Simulation summary

CsSiBO4 (Pnma, no. 62)
functional: r²SCAN0
computed minimum direct energy gap: 8.08 eV
volumetric mass density: 4.20 g/cm^3

K2InGaTe4 (I-42m)
functional: r²SCAN+rVV10
computed minimum direct energy gap: 1.32 eV

Lu2HgS4 (Fd-3m)
functional: HSE06
computed minimum direct energy gap: 1.22 eV

AgAuF8 (R-3, no. 148)
functional: PBE
computed minimum direct energy gap: 0.25 eV

h-FeScO3
functional: r2SCAN
computed minimum direct energy gap: 1.23 eV

KCdSb (P-6m2, no. 187)
functional: HSEsol
computed minimum direct energy gap: 0.77 eV
volumetric mass density: 4.37 g/cm^3

RbInSn2Br6 (Pmc21, no. 26)
functional: HSE06
computed minimum direct energy gap: 2.04 eV

PbPt2O6 (P-31m, no. 162)
functional: HSE06
computed minimum direct energy gap: 3.09 eV

zavaritskite (BiOF) (P4/nmm)
functional: HSE06
computed minimum direct energy gap: 4.55 eV
measured: band gap 3.6 eV (approximate value)

RbCrF4 (P4/mbm)
functional: r2SCAN
computed minimum direct energy gap: 2.67 eV

rhombohedral cesium germanium trichloride (R3m, no. 160)
functional: HSE06
computed minimum direct energy gap: 3.14 eV
volumetric mass density: 3.05 g/cm^3
measured: CsGeCl3 (hexagonal): density 3.15 g/cm³ (298 K)

NaGeAs (P63mc, no. 186)
functional: r2SCAN
computed minimum direct energy gap: 0.96 eV

K3Ag3Sb2 (R-3m)
functional: HSE06
computed minimum direct energy gap: 1.74 eV

LaCl3 (Pnma)
functional: HSE06
computed minimum direct energy gap: 5.59 eV
measured: LaCl3 (P63/m): band gap 7.0 eV

KLiF2 (I-42d, no. 122)
functional: r²SCAN0
computed minimum direct energy gap: 10.08 eV
volumetric mass density: 2.57 g/cm^3
energy above the convex hull of competing phases: 54 meV per atom

double perovskite K2NaGaF6
functional: HSE06
computed minimum direct energy gap: 8.71 eV

Mg2NiTaO6 (R3, no. 146)
functional: r²SCAN+U
computed minimum direct energy gap: 1.82 eV

CuAsP (P21/c)
functional: HSE06
computed minimum direct energy gap: 1.26 eV

Th2AsON (Cmme)
functional: HSE06
computed minimum direct energy gap: 1.29 eV
computed band-gap energy (incl. SOC): 1.12 eV
volumetric mass density: 9.69 g/cm^3
energy above the convex hull of competing phases: -10 meV per atom

Ba2CoO4 (P21/c, no. 14)
functional: PBE0
computed minimum direct energy gap: 3.90 eV
volumetric mass density: 5.54 g/cm^3

In2HfI6 (P21/c)
functional: HSE06
computed minimum direct energy gap: 2.29 eV

CdSnF6 (R-3, no. 148)
functional: HSE06
computed minimum direct energy gap: 6.25 eV

lanthanum tantalum oxynitride (Cc, no. 9)
functional: HSE06
computed minimum direct energy gap: 2.40 eV
measured: LaTaON2 (alloy, Imma): band gap 2.0 eV (optical measurement)

yttrium pentaphosphide (P21/m, no. 11)
functional: r2SCAN
computed minimum direct energy gap: 0.97 eV

SrCuSeF (P4/nmm)
functional: HSE06
computed minimum direct energy gap: 2.42 eV
volumetric mass density: 5.62 g/cm^3
energy above the convex hull of competing phases: -32 meV per atom
measured: SrCuSeF (P4/nmm): optical gap 2.8 eV (at an unstated temperature, by optical transmission, on a film)

Tl2Ca2SnS4 (P-3m1, no. 164)
functional: HSE06
computed minimum direct energy gap: 1.99 eV

Zn2Hf3Ta2O13 (P1, no. 1), NSP calculation
functional: HSE06
computed minimum direct energy gap: 4.92 eV
volumetric mass density: 9.26 g/cm^3

LiMn3O6 (P2/m, no. 10)
functional: r²SCAN+U
computed minimum direct energy gap: 1.41 eV

CsAlSiS4 (C2, no. 5)
functional: HSE06
computed minimum direct energy gap: 4.91 eV

KAgBi2S4 (C2/m, no. 12)
functional: HSE06
computed minimum direct energy gap: 1.92 eV

CsRbPtC2 (P-3m1, no. 164)
functional: HSE06
computed minimum direct energy gap: 1.87 eV

TaI2Br3 (Pmmn)
functional: HSE06
computed minimum direct energy gap: 2.83 eV
computed band-gap energy (incl. SOC): 2.52 eV